DFT-r2SCAN gives a configurationally random alloy of Y$_{0.733}$Ca$_{0.267}$Ge (Cmcm, #63) a volume per atom of 23.1 Å^3/atom. r2SCAN+D3(BJ) gives GaAl2BN4 (I-4) (at 4 GPa) a volume per atom of 9.2 Å^3/atom. DFT-PBEsol predicts that MnPt4Pd3 (I4/mmm) has a volume per atom of 14.6 Å^3/atom. DFT-PBEsol predicts that La2AsSe (P4/mmm) has a volume per atom of 27.9 Å^3/atom. DFT-r2SCAN gives BaYAgSe3 (Cmcm) a volume per atom of 27.2 Å^3/atom. Measurements on BaYAgSe3 (Cmcm) find a volume of 26.36 Å³/atom (diffraction). DFT-r2SCAN gives Cu$_2$AsO$_4$Cl (P2$_1$/m, #11) a volume per atom of 14.0 Å^3/atom. As measured, it has a volume of 13.96 Å³/atom (diffraction). r2SCAN+rVV10 predicts that CdNa$_2$Se$_2$ (P3m1, #156) has a volume per atom of 24.6 Å^3/atom. DFT-r2SCAN predicts that In$_3$IrLa$_6$ (Pnnm, #58) has a volume per atom of 31.6 Å^3/atom. DFT-r2SCAN gives In3Al2P2N2As (Pm) (+2% uniaxial strain along [001]) a volume per atom of 19.7 Å^3/atom. r2SCAN+D4 gives 1T-SiTe2 (P-3m1) (-2.4% uniaxial strain along [1-100]) a volume per atom of 28.0 Å^3/atom. DFT-r2SCAN predicts that a configurationally random alloy of Gd$_{1.25}$La$_{0.75}$CuO$_4$ (I4/mmm, #139) has a volume per atom of 13.4 Å^3/atom. r2SCAN+D4 gives Hf$_3$Se$_2$ (P6$_3$/mmc, #194) a volume per atom of 20.1 Å^3/atom. r2SCAN+rVV10 predicts that Ba$_6$O (R-3, #148) has a volume per atom of 49.5 Å^3/atom. r2SCAN+rVV10 predicts that BiY$_3$K$_4$Se$_8$ (R-3m, #166) has a volume per atom of 28.9 Å^3/atom. DFT-r2SCAN predicts that Au$_3$Ag$_3$Pt$_2$ (Fmmm, #69) has a volume per atom of 16.7 Å^3/atom. DFT-PBEsol predicts that FeY$_2$O$_4$ (I4/mmm, #139) (under 6 GPa pressure) has a volume per atom of 11.2 Å^3/atom.